Simulation summary

[r²SCAN+D3(BJ)-ATM] Ca₅Au₂(001) surface in C2/c, 7.6 Å film: near-Fermi-level density of states (DOS, window half-width ≈ 0.2 eV) = 0.707 states/eV per atom
[DFT-PBEsol] Fe₅Co₃PtNi in P4mm, -0.5% uniaxial strain along [110]: near-Fermi-level density of states (DOS, window half-width ≈ 0.2 eV) = 0.865 states/eV per atom, near-E_F spin polarization = -60.63 %, largest local spin magnetic moment μ_spin = 2.721 Bohr magnetons, strain energy E_s = 0.143 meV per atom, uniaxial stress (tension positive) = -0.825 GPa
[PBEsol+D3(BJ)] Cu₂HgSnSe₂Te₂ in Fmm2: near-Fermi-level density of states (DOS, window half-width ≈ 0.2 eV) = 0.109 states/eV per atom
[TPSS] Ta₇Mo in Pmmm: near-Fermi-level density of states (DOS, window half-width ≈ 0.2 eV) = 1.086 states/eV per atom
[DFT-HSE06] Zr₂Zn₃ in Fdd2: near-Fermi-level density of states (DOS, window half-width ≈ 0.2 eV) = 0.667 states/eV per atom
[DFT-PBEsol] Ta₂V₃W in R-3m: near-Fermi-level density of states (DOS, window half-width ≈ 0.2 eV) = 0.566 states/eV per atom, arithmetic mean of the Voigt and Reuss shear moduli = 88.37 GPa, modulus of elasticity (Hill average) = 235.3 GPa, single-crystal elastic constant C11 = 339.5 GPa, single-crystal elastic constant C12 = 174.6 GPa, single-crystal elastic constant C13 = 175.5 GPa
[DFT (LDA)] MgHfSb(001) surface in P4/nmm, 7.3 Å film (remark: doubtful): near-Fermi-level density of states (DOS, window half-width ≈ 0.2 eV) = 0.331 states/eV per atom
[DFT-PBEsol] NbSi in Cmcm, on the lattice of ZrSi: near-Fermi-level density of states (DOS, window half-width ≈ 0.2 eV) = 0.644 states/eV per atom, Fermi velocity averaged over the Fermi surface = 4.553 10⁵ m/s
[DFT-PBEsol] La₃Li₂Sn₂ in Immm, -1.2% biaxial strain in the (001) plane: near-Fermi-level density of states (DOS, window half-width ≈ 0.2 eV) = 1.044 states/eV per atom, strain energy E_s = 1.473 meV per atom, avg. in-plane stress (+ = tension) = -0.691 GPa
[DFT-r2SCAN] Cd3N2 in R-3c: near-Fermi-level density of states (DOS, window half-width ≈ 0.2 eV) = 0.113 states/eV per atom
[DFT-PBEsol] Ta₂V₄FeIr in Pm, +0.5% uniaxial strain along [010]: near-Fermi-level density of states (DOS, window half-width ≈ 0.2 eV) = 0.705 states/eV per atom, strain energy E_s = 0.456 meV per atom, uniaxial stress (tension positive) = 1.961 GPa
[rSCAN] NbW in Amm2: near-Fermi-level density of states (DOS, window half-width ≈ 0.2 eV) = 0.627 states/eV per atom
[DFT (LDA)] VCoAs(001) surface in Pnma, 10.3 Å film: near-Fermi-level density of states (DOS, window half-width ≈ 0.2 eV) = 0.985 states/eV per atom, near-E_F spin polarization = -14.23 %, largest local spin magnetic moment μ_spin = 1.081 Bohr magnetons
[DFT-r2SCAN] HfRh₄Cu₂Si in P4/mmm: near-Fermi-level density of states (DOS, window half-width ≈ 0.2 eV) = 0.517 states/eV per atom, arithmetic mean of the Voigt and Reuss shear moduli = 78.24 GPa, modulus of elasticity (Hill average) = 210.1 GPa, single-crystal elastic constant C11 = 327.0 GPa, single-crystal elastic constant C12 = 135.7 GPa, single-crystal elastic constant C13 = 203.3 GPa
[DFT-PBEsol] rock-salt TaC in Fm-3m, +1.6% biaxial strain in the (110) plane, other dimensions held: near-Fermi-level density of states (DOS, window half-width ≈ 0.2 eV) = 0.322 states/eV per atom, Fermi velocity averaged over the Fermi surface = 9.309 10⁵ m/s, direction-averaged ω_p = 8.092 eV, ⟨ρλ⟩ (orientational average) = 7.140 10⁻¹⁶ Ω m², strain energy E_s = 13.73 meV per atom, avg. in-plane stress (+ = tension) = 12.15 GPa [experiment: unstrained TaC (Fm-3m): plasma energy = 7.9 eV (fit to optical phase data)]
[WC] CuS in P6₃mc: near-Fermi-level density of states (DOS, window half-width ≈ 0.2 eV) = 0.773 states/eV per atom, Fermi velocity averaged over the Fermi surface = 4.327 10⁵ m/s
[BEEF-vdW] AlAu in Cm: near-Fermi-level density of states (DOS, window half-width ≈ 0.2 eV) = 0.290 states/eV per atom
[DFT-r2SCAN] TaRh₂Zn in Fm-3m: near-Fermi-level density of states (DOS, window half-width ≈ 0.2 eV) = 0.684 states/eV per atom, Fermi velocity averaged over the Fermi surface = 3.237 10⁵ m/s, direction-averaged ω_p = 3.872 eV, ⟨ρλ⟩ (orientational average) = 12.34 10⁻¹⁶ Ω m²
[DFT (LDA)] Cs2N2F in C2/m: near-Fermi-level density of states (DOS, window half-width ≈ 0.2 eV) = 0.493 states/eV per atom
[DFT (LDA)] Rh8Au in I4/mmm: near-Fermi-level density of states (DOS, window half-width ≈ 0.2 eV) = 1.610 states/eV per atom
[r²SCAN+D3(BJ)+SOC] Mg₂Y₂Cu(010) surface in Ibam, 13.5 Å film: near-Fermi-level density of states (DOS, window half-width ≈ 0.2 eV) = 0.898 states/eV per atom
[vdW-DF3-opt2] Ti₃WRu₂ in P4/mmm: near-Fermi-level density of states (DOS, window half-width ≈ 0.2 eV) = 0.598 states/eV per atom
[r²SCAN+rVV10] Y₂Ni₂Te(11-20) surface in P-6m2, 4.0 Å film: near-Fermi-level density of states (DOS, window half-width ≈ 0.2 eV) = 0.667 states/eV per atom
[r²SCAN+SOC] W₂CuRh in Pmm2: near-Fermi-level density of states (DOS, window half-width ≈ 0.2 eV) = 0.623 states/eV per atom, Fermi velocity averaged over the Fermi surface = 4.254 10⁵ m/s
[WC] Re₂CoZn in P4mm: near-Fermi-level density of states (DOS, window half-width ≈ 0.2 eV) = 0.770 states/eV per atom, Fermi velocity averaged over the Fermi surface = 2.781 10⁵ m/s, near-E_F spin polarization = 2.00 %, largest local spin magnetic moment μ_spin = 0.857 Bohr magnetons
[DFT-HSE06] Co₅In₂Ni in R3m, -1% biaxial strain in the (10-10) plane: near-Fermi-level density of states (DOS, window half-width ≈ 0.2 eV) = 0.240 states/eV per atom, near-E_F spin polarization = -17.82 %, largest local spin magnetic moment μ_spin = 2.342 Bohr magnetons
[HISS] VCrIr₃Mn₃ in P-6m2, +1% uniaxial strain along [11-20] (remark: doubtful: the cells may differ in a second way, such as a distortion that only some of them made, so their differences needn't come from the stated change): near-Fermi-level density of states (DOS, window half-width ≈ 0.2 eV) = 0.383 states/eV per atom, strain energy E_s = -39.70 meV per atom, uniaxial stress (tension positive) = -6.042 GPa
[r²SCAN+SOC] Cu3Au-type CrPt₃, -1.5% biaxial strain in the (001) plane: near-Fermi-level density of states (DOS, window half-width ≈ 0.2 eV) = 1.181 states/eV per atom, largest local spin magnetic moment μ_spin = 3.172 Bohr magnetons, maximum absolute local orbital moment = 0.147 Bohr magnetons [experiment: unstrained CrPt3 (Pm-3m): ordered moment = 2.88 μB (for Cr, polarized neutron diffraction)]
[r²SCAN+SOC] NaHfS₂ in R-3m: near-Fermi-level density of states (DOS, window half-width ≈ 0.2 eV) = 0.344 states/eV per atom, Fermi velocity averaged over the Fermi surface = 5.900 10⁵ m/s
[DFT-PBEsol] Y₃Ni₂MnAl₃ in P-62m: near-Fermi-level density of states (DOS, window half-width ≈ 0.2 eV) = 0.739 states/eV per atom, near-E_F spin polarization = 12.87 %, largest local spin magnetic moment μ_spin = 2.562 Bohr magnetons
[DFT-PBEsol] Ta₅RhPt₄(101) surface in P4/mmm, 11.1 Å film: near-Fermi-level density of states (DOS, window half-width ≈ 0.2 eV) = 0.845 states/eV per atom
[r²SCAN+rVV10] Ba₂Zn₄AlGaCd₂ in Amm2: near-Fermi-level density of states (DOS, window half-width ≈ 0.2 eV) = 0.435 states/eV per atom